Ag$_3$Zn$_{12}$Ga [P4/mmm, No. 123]; r2SCAN; real part of the dielectric constant at a wavelength of 633 nm: -33; imaginary permittivity ε″ at 633 nm: 12
PaVI$_6$ [P$\bar{3}$1m, No. 162]; HSE06; calculated smallest direct band-gap energy E$_g$,dir: 2.47 eV
SrMgCu$_2$Ga$_2$ [P$\bar{3}$m1, No. 164]; r2SCAN; reflectivity (450 nm): 56 %; reflectivity (550 nm): 47 %; reflectivity (633 nm): 63 %; reflectivity (650 nm): 65 %
LaPd$_4$Sb [Cmmm, No. 65], (110) face, terminated by half a plane of PdSb, with Pd beneath; r2SCAN; outward relaxation of surface Sb atoms relative to the slab center: 0.04 angstrom; outward relaxation of surface Pd atoms relative to the slab center: -0.42 angstrom
SnGeTe2 [Pnma], Ge vacancy, in the growth that favours it most; r²SCAN+rVV10 with HSE06 band edges; E$_{form}$ (E$_F$ at midgap): -0.32 eV
InAlAs (In fraction 0.6875)/In$_{0.4375}$Ga$_{0.5625}$As$_{0.75}$Sb$_{0.25}$ heterojunction on a (110) InP substrate; HSE06 + spin-orbit coupling; conduction-band edge of In$_{0.4375}$Ga$_{0.5625}$As$_{0.75}$Sb$_{0.25}$ above that of In$_{0.6875}$Al$_{0.3125}$As: -0.158 eV; valence-band edge of In$_{0.6875}$Al$_{0.3125}$As above that of In$_{0.4375}$Ga$_{0.5625}$As$_{0.75}$Sb$_{0.25}$: -0.394 eV; calculated E$_g$(In$_{0.6875}$Al$_{0.3125}$As): 1.024 eV; calculated E$_g$(In$_{0.4375}$Ga$_{0.5625}$As$_{0.75}$Sb$_{0.25}$): 0.473 eV
4H-SiC [P63mc], interstitial O next to interstitial O; r2SCAN (remark: O_i–O_i(+2) can rearrange into a lower defect); trap level E$_t$ − E$_v$ (2+/0): 0.12 eV
Au$_4$InSn$_2$Bi [I4/mmm, No. 139]; r2SCAN; Sn 5s orbital occupancy per atom: 1.7; tin 5s band centre (filled states only, Fermi level at zero): -6.97 eV; Sn 5p orbital occupancy per atom: 2.5; tin 5p band centre (filled states only, Fermi level at zero): -3.35 eV; Bi 6s orbital occupancy per atom: 1.9; bismuth 6s band centre (filled states only, Fermi level at zero): -11.02 eV
ZnIn$_2$Te$_3$Se [P1, No. 1]; r²SCAN+rVV10; occupied Te 5s band centre relative to the VBM: -10.80 eV; Te 5p orbital occupancy per atom: 4.5; occupied Te 5p band centre relative to the VBM: -2.21 eV; Se 4p orbital occupancy per atom: 4.7; occupied Se 4p band centre relative to the VBM: -2.67 eV
Bi$_2$S$_5$ [C2, No. 5]; r²SCAN+rVV10; formation energy per atom: -0.22 eV atom⁻¹
Ca$_2$IrIn$_3$ [P6$_3$/mmc, No. 194]; r2SCAN; Ca-3d N(E$_F$) per eV per Ca atom: 0.30; Ir-5d N(E$_F$) per eV per Ir atom: 0.58; In-5s N(E$_F$) per eV per In atom: 0.034; In-5p N(E$_F$) per eV per In atom: 0.42
LiAgZnIn [F$\bar{4}$3m, No. 216]; PET-OMAD-S (machine-learned potential); V/N: 16.6 Å3/atom
RbZnBe$_3$F$_9$ [P$\bar{6}$c2, No. 188], H interstitial (H$_{i}$); r²SCAN with HSE06 band edges (remark: further charges may be stable); emission linewidth at 300 K for hole capture by the -1 charge state: 1.21 eV
Cd$_4$S$_3$Te [Cm, No. 8], ε_[100] = -0.5%, uniaxial; HSE06; lowest zone-center optical phonon frequency (negative if imaginary): 34.42 cm-1
Cs$_2$Er$_2$HfTe$_6$ [C2/m, No. 12]; r²SCAN+rVV10; energy offset between the first and second valence bands: 0.00 eV
orthorhombic K$_3$SbS$_4$; rev-vdW-DF2; V/N: 28.6 Å3/atom; vs experimental value: volume = 29.12 Å³/atom (diffraction)